Simulation summary

- Ti₅Si₂P₂ in Cmce, orthorhombic: r2SCAN meta-GGA electrons per atom (filled shells, Ti 3d) 3.0, band centre from the Fermi level (filled shells, Ti 3d) -2.14 eV, electrons per atom (filled shells, Si 3p) 3.1, band centre from the Fermi level (filled shells, Si 3p) -3.56 eV, electrons per atom (filled shells, P 3p) 3.8, band centre from the Fermi level (filled shells, P 3p) -4.00 eV
- ScCu6Al in Pm-3: r2SCAN meta-GGA field gradient Vzz (Sc) 0.00 ×10²¹ V/m², field gradient Vzz (Cu) -4.88 ×10²¹ V/m², field gradient's asymmetry (Cu) 0.79, quadrupole coupling size (Cu) 26.0 MHz, highest NQR line (Cu) 14.3 MHz, field gradient Vzz (Al) 0.00 ×10²¹ V/m²
- SrGa1.5Al2.5O7 in C2/c, random alloy: HSE06 hybrid DFT computed band gap with spin-orbit coupling 5.02 eV, computed gap bowing 0.35 eV
- RbPu(CO₃)₂ in C2/c, monoclinic: r²SCAN+U electrons per atom (filled shells, Rb 4p) 6.0, band centre from the valence band top (filled shells, Rb 4p) -10.97 eV, electrons per atom (filled shells, Pu 6d) 1.1, band centre from the valence band top (filled shells, Pu 6d) -6.38 eV, electrons per atom (filled shells, Pu 5f) 5.2, band centre from the valence band top (filled shells, Pu 5f) -0.86 eV
- potassium triniobate in Cmcm, orthorhombic: vdW-DF-cx volume 15.1 Å³/atom; vs experimental value: volume = 14.91 Å³/atom (diffraction)
- ilmenite-type zinc metatitanate in R-3, rhombohedral: HSE06 with spin-orbit coupling excess of the least direct gap over the band gap by HSE06 with spin-orbit coupling 0.02 eV, narrowing of HSE06's band gap by spin-orbit coupling 0.00 eV
- pyrite-type MgTe2 in Pa-3: HSE06 hybrid DFT computed least direct gap 1.83 eV, computed band gap with spin-orbit coupling 1.72 eV
- Ca3N2 in Ia-3: r²SCANh net magnetic moment 0.00 μB/atom